Computed values

Sc2PdCuAl4 [Amm2] (in the Y2PdCuAl4 lattice) was studied in r²SCAN, where its calculated band gap equals 0.00 eV.
Within HSE06, Tl4SbBi3 [P-43m] is found to have a calculated band gap of 0.00 eV.
Within HSE06, CuIn2SbSe2 [I-4m2] (on the lattice of CuIn2AsSe2) is found to have a calculated band gap of 0.44 eV.
Within HSE06, MgZnMoO4 [Imma] is found to have a calculated band gap of 1.55 eV.
Within HSE06, Tl2Cu2MnBr6 [C2/m] is found to have a calculated band gap of 3.23 eV.
a (001)-oriented CaBi2O4 surface [C2/m] (film thickness 12.2 Å) was studied in HSE06, where its calculated band gap equals 3.24 eV.
Within r²SCAN0, PbVO3Cl [Pnma] (lattice parameters and atomic positions from r2SCAN+rVV10) is found to have a calculated band gap of 4.11 eV. Measurements on PbVO3Cl (Pnma) find a band gap of 2.25 eV (powder, diffuse reflectance).
1:2 ordered perovskite Ba3NiNb2O9 (uniaxial ε_[11-20] = -2.25%, ε⊥ = 0) was studied in HSE06, where its calculated band gap equals 4.18 eV.
Mg14FeVO16 [P4/mmm] was studied in r²SCAN+U, where its calculated band gap equals 2.24 eV.
Tl2Ca3F8 [C2/m] was studied in r²SCAN+rVV10, where its calculated band gap equals 5.00 eV.
In2S2Te [Immm] (in the Lu2S2Te lattice) was studied in PBEsol+D3(BJ), where its calculated band gap equals 0.00 eV.
Within HSE06, Pd3P4S2 [Pbca] is found to have a calculated band gap of 1.52 eV.